In the laboratory, C9H5O5Re (P-1, 40 atoms per cell, 183 K, diffraction) shows a cell volume of 489.8 Å³. According to lab measurements, TiC (NaCl type (B1), Fm-3m, Z = 4) has a cell volume of 80.34 Å³. In the laboratory, Zr5Ge4 (Zr5Si4 type, P41212, 36 atoms per cell) shows a cell volume of 689.8 Å³. In the laboratory, Na2Mn3H4S3O16 (Cmc21, Z = 4, 129 K, diffraction) shows a cell volume of 1405 Å³. According to lab measurements, C5H6O3N3F (P21/m, Z = 2, 150 K, diffraction) has a cell volume of 351.4 Å³. In the laboratory, TiNiSn (half-Heusler, MgAgAs type, F-43m, 12 atoms per cell) shows a cell volume of 208.5 Å³. In the laboratory, YbB6 (CaB6 type, Pm-3m, 7 atoms per cell) shows a cell volume of 71.11 Å³. In the laboratory, LaAlH6 (R-3m, hexagonal axes, Z = 3, synchrotron powder XRD) shows a cell volume of 232.5 Å³. According to lab measurements, Nb (Im-3m, 2 atoms per cell) has a cell volume of 35.74 Å³. According to lab measurements, LaRh2As2 (tetragonal CaBe2Ge2-type, P4/nmm, Z = 2, powder XRD) has a cell volume of 183.8 Å³. In the laboratory, SmNiB4 (I4/mmm, 48 atoms per cell, 298 K) shows a cell volume of 500.3 Å³. In the laboratory, MgCNi3 (cubic anti-perovskite, Pm-3m, Z = 1) shows a cell volume of 55.39 Å³.